Simulation summary

La2AuGaSe5 [Cmc2_1, orthorhombic] was studied in r2SCAN+rVV10, where its gap slope with pressure equals 20.3 meV/GPa, its theoretical gap slope with log volume equals -1.06 eV, its theoretical least direct gap slope with log volume equals -1.06 eV and its hydrostatic bulk modulus equals 52.5 GPa. Within r2SCAN+rVV10, Rb2LiNbS4 [P-1, triclinic] is found to have an electron density of states mass of 2.6 m_e, an effective density of conduction states at 300 K of 1e+20 per cm³, a distance to the next conduction band of 0.02 eV, a hole mass of 2.2 m_e, a hole density of states mass of 2.5 m_e and an effective density of valence states at 300 K of 9.8e+19 per cm³. CaIn2O4 (calcium indate) [Cmcm, orthorhombic] was studied in GGA-PBEsol, where its static permittivity equals 21.8. Within r²SCAN, Ca2Zn5Al3 [Ibam, orthorhombic] is found to have a permittivity at 633 nm (ε1) of -5.1 and a permittivity at 633 nm (ε2) of 14. Within r2SCAN+rVV10, BaSm2S4 [Pnma, orthorhombic] is found to have a volume of 26.5 Å³ per atom. When BaSm2S4 (Pnma) is measured, the volume is 26.47 Å³/atom (diffraction). Within r2SCAN+rVV10, Rb2NaTl3Cl6 [C2/m] is found to have an electron mass (at 6° from a) of 0.47 m_e, an electron mass (along b) of 0.50 m_e and an electron mass (at 6° from the normal to the ab plane) of 0.67 m_e. Within PET-MAD-S 1.6 (machine-learned potential), K2NaAsBr2Cl4 [I4/mmm, tetragonal] (remark: without LO-TO splitting) is found to have a top optical phonon of 281 cm⁻¹. Within r²SCAN, the Lu/4H-SiC (000-1) interface is found to have an interface energy of 0.61 J/m². Ca2Pd2Al [Fdd2, orthorhombic] was studied in r²SCAN, where its states at the Fermi level per eV per atom of its element (Ca 3d) equals 0.30, its states at the Fermi level per eV per atom of its element (Pd 4d) equals 0.15 and its states at the Fermi level per eV per atom of its element (Al 3p) equals 0.92. Within PET-OMAD-S (machine-learned potential), In2Ga5P7 [I-4m2] is found to have an elastic constant C44 of 48.93 GPa, a Poisson's ratio (Hill average) of 0.281, a Vickers hardness (empirical estimate) of 5.701 GPa, a longitudinal speed of sound in a polycrystal of 5.324 km/s, a transverse speed of sound in a polycrystal of 2.937 km/s and an elastic Debye temperature of 350.2 K. Within r²SCAN, Be on B's site next to Si on As's site in cubic BAs [F-43m] is found to have a lowest energy found relative to the nearest pair (charge -2, 3.97 Å apart) of -0.84 eV. Holes in AgAlSiO4 [I-4] was studied in HSE06 with spin–orbit coupling (remark: The holes are so heavy that they may hop rather than move in bands, which the calculation assumes), where its Seebeck coefficient at 900 K (doping 1e+18 per cm³) equals 854 μV/K, its Seebeck coefficient at 900 K (doping 1e+19 per cm³) equals 656 μV/K, its Seebeck coefficient at 900 K (doping 1e+20 per cm³) equals 457 μV/K and its Seebeck coefficient at 900 K (doping 1e+21 per cm³) equals 256 μV/K. LaMnZn11 [C2/m, monoclinic] was studied in r²SCAN, where its bulk modulus equals 86 GPa. Within r²SCAN, Ba2Mg3AgGe4 [P-4m2, tetragonal] is found to have an electrons per atom (filled shells, Ba 5p) of 6.0, a band centre from the Fermi level (filled shells, Ba 5p) of -13.45 eV, an electrons per atom (filled shells, Ag 4d) of 9.8, a band centre from the Fermi level (filled shells, Ag 4d) of -4.62 eV, an electrons per atom (filled shells, Ge 4s) of 1.7 and a band centre from the Fermi level (filled shells, Ge 4s) of -8.06 eV. Rb2AgAsS4 [P-1, triclinic] was studied in r2SCAN+rVV10, where its elastic constant (C11) equals 42.2 GPa, its elastic constant (C12) equals 15.8 GPa, its elastic constant (C13) equals 12.5 GPa, its elastic constant (C22) equals 40.0 GPa, its elastic constant (C23) equals 12.3 GPa and its elastic constant (C33) equals 35.2 GPa. MgBr2 on MoS2 was studied in HSE06 with r2SCAN's spin-orbit shift, where its theoretical lower sheet's gap equals 2.07 eV and its theoretical upper sheet's gap equals 5.90 eV. Within r²SCAN, Ba2Ru3B5 [C2, monoclinic] is found to have an energy of formation of -0.32 eV per atom. Within r²SCAN, Ca2Ag2Zn3 [C2/m, monoclinic] is found to have an elastic constant (C44) of 32.0 GPa, an elastic constant (C55) of 18.8 GPa, an elastic constant (C66) of 16.5 GPa, an elastic constant (C15) of -0.9 GPa, an elastic constant (C25) of -3.4 GPa and an elastic constant (C35) of 2.5 GPa. Within r²SCAN, the (010) facet of La6Mg5Ga [Cmmm, orthorhombic] (Mg-terminated, with Mg and 2 La beneath) is found to have a work function of 3.40 eV. Hf6N [P-31c, trigonal] was studied in r²SCAN, where its unscreened plasma energy of free electrons equals 2.40 eV, its least unscreened plasma energy over polarisations equals 2.08 eV, its lowest plasmon equals 16.98 eV, its sunlight absorbed by an opaque piece equals 45 %, its daylight through a 10 nm film equals 22 % and its width of hyperbolic range equals 0.00 eV. a NbAs (101)/Pd3P2S8 (0001) Schottky contact was studied in r2SCAN+rVV10 with HSE06 band edges (remark: this method failed a lab check: a barrier's change between two metals on one substrate), where its electron barrier equals 1.23 eV and its hole barrier equals 1.29 eV. Within rev-vdW-DF2, TiSn2S5Se [Cm] is found to have an energy of formation of -0.73 eV per atom. Electrons as charge carriers in cubic BaPtAs was studied in HSE06 with spin–orbit coupling, where its highest power factor over relaxation time (300 K) equals 3.9 ×10¹⁰ W/(m K² s), its highest power factor over relaxation time (600 K) equals 7.1 ×10¹⁰ W/(m K² s) and its highest power factor over relaxation time (900 K) equals 7.8 ×10¹⁰ W/(m K² s). Within HSE, AgBO2 [Cc] is found to have a theoretical band gap of 2.77 eV.